DFT results

ZnAl2O4 spinel (Fd-3m) was studied in HSE, where its calculated least direct gap equals 5.99 eV.
Within HSE, Hg1 P2 (#160) is found to have a calculated least direct gap of 1.05 eV, a calculated band gap with spin-orbit coupling of 0.67 eV and a calculated least direct gap with spin-orbit coupling of 0.96 eV.
Ge1 Te4 Ti1 (#36) was studied in GW (G0W0 from r2SCAN), where its calculated least direct gap equals 0.66 eV, its quasiparticle weight at valence top equals 0.71, its quasiparticle weight at conduction bottom equals 0.69, its calculated band gap with spin-orbit coupling equals 0.46 eV and its calculated least direct gap with spin-orbit coupling equals 0.56 eV.
Within HSE, Ag1 Al7 O48 W12 (#1) is found to have a calculated least direct gap of 2.22 eV.
Within r²SCAN, N3 Ra1 W1 (#12) is found to have a calculated least direct gap of 1.51 eV and a calculated band gap with spin-orbit coupling of 1.44 eV.
SrNb2O4 (Pbcm) was studied in r2SCANh, where its calculated least direct gap equals 2.19 eV, its calculated band gap with spin-orbit coupling equals 1.86 eV, its density equals 6.02 g/cm³ and its energy above competing phases equals -34 meV/atom.
F1 O3 V2 (#38) was studied in r2SCAN+U, where its calculated least direct gap equals 0.76 eV.
W3MoSe4S4 (P3m1) was studied in r2SCAN+rVV10, where its calculated least direct gap equals 0.99 eV and its calculated band gap with spin-orbit coupling equals 0.74 eV.
c-BP was studied in B3LYP, where its calculated least direct gap equals 4.83 eV. Experimentally, BP (F-43m) has a smallest direct gap of 4.25 eV (film, photo- and electroreflectance).
Within HSE, Al4 Ge1 O8 (#134) is found to have a calculated least direct gap of 5.79 eV and a calculated band gap with spin-orbit coupling of 5.78 eV.
Within HSE, Ga1 Ir1 La1 O6 (#163) is found to have a calculated least direct gap of 1.99 eV.
Within GW (G0W0 from r2SCAN), high-pressure delta-V2O5 is found to have a calculated least direct gap of 2.65 eV, a quasiparticle weight at valence top of 0.70 and a quasiparticle weight at conduction bottom of 0.71. Measurements on V2O5 (Pmmn) find a smallest direct gap of 2.3 eV (powder, diffuse reflectance).
Within HSE, Gd1 O1 Se2 V1 (#12) is found to have a calculated least direct gap of 0.59 eV.
Hf1 S6 Zr2 (#162) was studied in r2SCAN+rVV10, where its calculated least direct gap equals 1.81 eV.
Au1 Cl3 Cs4 (#65) was studied in HSE, where its calculated least direct gap equals 4.11 eV, its calculated band gap with spin-orbit coupling equals 3.93 eV and its calculated least direct gap with spin-orbit coupling equals 4.04 eV.
Ge1 Sb1 Te3 (#148) was studied in GW (G0W0 from r2SCAN), where its calculated least direct gap equals 0.58 eV, its quasiparticle weight at valence top equals 0.75, its quasiparticle weight at conduction bottom equals 0.76, its calculated band gap with spin-orbit coupling equals 0.41 eV and its calculated least direct gap with spin-orbit coupling equals 0.41 eV.
Within r2SCANh, alpha-Al2O3 (r2SCAN-optimized structure) is found to have a calculated least direct gap of 8.06 eV. As measured, it has a band gap of 8.8 eV (α (sapphire)).
Within HSE, Ba2 I1 O4 P1 (#14) is found to have a calculated least direct gap of 5.49 eV, a calculated band gap with spin-orbit coupling of 5.21 eV and a calculated least direct gap with spin-orbit coupling of 5.21 eV.
CsCeVS4 (P21/m) was studied in HSE, where its calculated least direct gap equals 1.77 eV.
Within HSE, AmZrO3 (Pnma) is found to have a calculated least direct gap of 1.53 eV.
Within r2SCAN+rVV10, LiTl2GaI4 (P2/m) is found to have a calculated least direct gap of 1.70 eV and a calculated band gap with spin-orbit coupling of 1.42 eV.
Within HSE, Zr3Sb2O10 (P-1) is found to have a calculated least direct gap of 4.51 eV and a calculated band gap with spin-orbit coupling of 4.35 eV.
CsMgAsO4·6H2O (F-43m) was studied in r²SCAN, where its calculated least direct gap equals 5.02 eV.
K1 Pb1 (#142) was studied in HSE, where its calculated least direct gap equals 0.99 eV.
YVCo2Sb2 (Pmn21) was studied in HSE, where its calculated least direct gap equals 1.34 eV, its calculated band gap with spin-orbit coupling equals 1.26 eV and its calculated least direct gap with spin-orbit coupling equals 1.31 eV.
C14H12CdN4O5S2 (C2/c) was studied in HSE, where its calculated least direct gap equals 3.35 eV and its calculated band gap with spin-orbit coupling equals 3.30 eV.
monoclinic Gd2Mo3O12 was studied in HSE, where its calculated least direct gap equals 4.70 eV.
Within r2SCAN+rVV10, Hg3 Te4 Tl2 (#4) is found to have a calculated least direct gap of 0.80 eV. Measurements on Hg3 Te4 Tl2 (C2/c) find an optical gap of 0.9 eV (at an unstated temperature).
Cr4 Cu2 Mg1 S8 (#166) was studied in HSE, where its calculated least direct gap equals 1.61 eV.
Cu2 Ge1 Se4 Sr1 (#40) was studied in HSEsol, where its calculated least direct gap equals 1.93 eV, its density equals 5.40 g/cm³ and its energy above competing phases equals -13 meV/atom. When it is measured, the density is 5.279 g/cm³ (orthorhombic, single crystal, from X-ray cell).
Within HSE, Be1 Mg1 Te2 (#115) is found to have a calculated least direct gap of 2.93 eV, a calculated band gap with spin-orbit coupling of 2.63 eV and a calculated least direct gap with spin-orbit coupling of 2.63 eV.
Ba2 La2 Ni1 O12 W2 (#166) was studied in r2SCAN+U, where its calculated least direct gap equals 3.21 eV and its calculated band gap with spin-orbit coupling equals 3.16 eV.